Crystal; Symmetry; System; experiment; Theory; Remark; Result
TiTa2Nb3N6; P3m1; -; -; PBEsol+DMFT; -; "maximum dynamically screened moment of a d shell in the paramagnetic state 0.225 μB; highest instantaneous on-site magnetic moment of the d electrons 1.571 μB; m*/m_band 1.207"
Al3FeZn2O8; R-3m, #166; -; -; r2SCAN+U; -; "distance between the nearest aluminum and oxygen atoms 1.91 Å; distance between the nearest zinc and oxygen atoms 1.95 Å; distance between the nearest iron and oxygen atoms 2.01 Å"
TiScGe4; Amm2, #38; -; -; r2SCAN meta-GGA; -; "scandium 3d occupation number per atom 2.0; DOS-weighted average of E − E_F over occupied Sc 3d states -2.12 eV; titanium 3d occupation number per atom 3.0; DOS-weighted average of E − E_F over occupied Ti 3d states -1.90 eV; germanium 4s occupation number per atom 1.4; DOS-weighted average of E − E_F over occupied Ge 4s states -8.65 eV"
SnIn2CaO6; R3, #146; -; -; r2SCAN meta-GGA; signs depend on the cell's orientation; "nonlinear optical coefficient d33 -1.41 pm/V; nonlinear optical coefficient d11 1.14 pm/V; nonlinear optical coefficient d31 -0.64 pm/V; nonlinear optical coefficient d22 0.26 pm/V"
BiAu3Pd4; I4/mmm, #139; -; -; r2SCAN meta-GGA; elastically unstable; "elastic tensor component C11 222 GPa; elastic tensor component C12 79.1 GPa; elastic tensor component C13 130 GPa; elastic tensor component C33 201 GPa; elastic tensor component C44 45.3 GPa; elastic tensor component C66 -4.0 GPa"
B4P3Bi; Amm2; -; -; SevenNet-l3i5 (machine-learned potential); -; B_0 133 GPa
Sr4CdO5; I4/m; -; -; a hybrid's calculation of manganese's light (HSE06 ΔSCF on r2SCAN+U's structure, scaled to measurement); -; photon energy of Mn(II) emission 1.994 eV
TiW3; Fm-3m; -; -; PBEsol + SOC; -; energy below which phonons contribute half of the electrical resistivity at 77 K 18 meV
Hf2Ru3Sb2; R3m; (01-15) surface, ending in Sb over Ru and Hf, from the bulk band edges; -; HSE06 hybrid DFT; -; CBM depth below vacuum 2.95 eV
BiSn3In; P2_1/m, #11; -; -; r2SCAN+rVV10; -; formation energy per atom 0.11 eV/atom
Ca6HfO8; Fm-3m; -; -; r2SCAN shifted to the HSE06 gap; -; "direct optical absorption onset E_onset at 10 μm⁻¹ 6.35 eV; linear absorption coefficient (direct transitions, 589 nm) 0.00 per μm; ideal solar cell efficiency for a 0.5 μm thick absorber with direct absorption only 0.0 %"
EuZnPH; P63mc; -; -; r2SCAN meta-GGA; -; "⟨q_Bader⟩(Eu) 1.41 e; ⟨q_Bader⟩(Zn) 0.55 e; ⟨q_Bader⟩(P) -1.37 e; ⟨q_Bader⟩(H) -0.59 e"
RhAgS2; R-3m, #166; -; -; PET-OMat-S (machine-learned potential); -; frequency of the lowest Γ-point optical mode (negative values denote imaginary frequencies) 66.64 1/cm
edgarbaileyite (Hg6Si2O7); -; -; -; HSE06 hybrid DFT; -; "computed smallest direct band-gap energy E_g,dir 2.55 eV; computed band gap with SOC 2.33 eV"
SnGa2MgO6; P-3m1, #164; -; -; r2SCAN+D3(BJ); -; "lattice parameter a 3.135 Å; lattice parameter c 13.55 Å; calculated density 5.450 g/cm^3; ⟨d_NN⟩ 1.922 Å"
Ga6InMg12; R-3, #148; -; -; r2SCAN meta-GGA; -; ρλ product along the least favorable axis 15.8 ×10⁻¹⁶ Ω m²
LiVO4H2; C2, #5; -; -; r2SCAN+rVV10; -; B_0 31 GPa
chalcopyrite silver gallium telluride; -; ε_biax = +1.5% in the (001) plane; unstrained AgGaTe2 (I-42d): band gap = 1.15 eV; MS-PBEl; -; computed E_g^dir 0.407 eV
PtNi2Co3; P4/mmm; on the lattice of PtNi2Al3; -; HSE06 hybrid DFT; doubtful: the run may have ended in a false, metastable or unconverged electronic or spin state; frequency of the lowest Γ-point optical mode (negative values denote imaginary frequencies) 115.1 1/cm
In4(P2S6)3; P21/c; -; -; r2SCAN+rVV10; -; "⟨q_Bader⟩(In) 1.41 e; ⟨q_Bader⟩(P) 1.33 e; ⟨q_Bader⟩(S) -0.76 e"
SnTl2Se5; I4/mcm, #140; -; -; r2SCAN+rVV10; -; volume per atom 27.4 Å3/atom
Tl4OF2; I-42m, #121; -; -; r2SCAN+rVV10; -; "computed smallest direct band-gap energy E_g,dir 1.67 eV; computed band gap with SOC 1.16 eV"
ordered BeSe0.5S0.5; I-42d, #122; -; -; r2SCAN meta-GGA; -; "mean atoms-in-molecules (AIM) basin volume for Be 2.1 Å^3; mean atoms-in-molecules (AIM) basin volume for Se 30.8 Å^3; mean atoms-in-molecules (AIM) basin volume for S 28.0 Å^3"
NbKOBr4; C2, #5; -; -; r2SCAN+rVV10; -; "energy above the convex hull 0.0 meV/atom; atomization energy per atom 4.06 eV/atom; calculated density 4.10 g/cm^3"